Calculated properties

| formula | space group | functional | result | measured |
|---|---|---|---|---|
| Sr2CaPd | Pnma | r2SCAN | shear elastic modulus 11 GPa; elastic modulus 28 GPa | - |
| RhGaAl2 | Cmcm | r2SCAN | shear elastic modulus 56.5 GPa; elastic modulus 147 GPa; Poisson's ratio σ 0.30; D_calc 6.23 g/cm3; incompressibility K 114 GPa; A^U 1.3 | - |
| LaFeO3 perovskite | Pnma | r²SCAN+U | shear elastic modulus 84.5 GPa; elastic modulus 219 GPa; Poisson's ratio σ 0.29; D_calc 6.60 g/cm3; incompressibility K 174 GPa; A^U 0.09 | Young's modulus = 213 GPa (ceramic), density = 6.63 g/cm³ (orthorhombic), bulk modulus = 170 GPa (powder, 290 K, high-pressure neutron diffraction to 5.5 GPa) |
| Er6MnTe2 | P-62m | r2SCAN | shear elastic modulus 34 GPa; elastic modulus 86 GPa | - |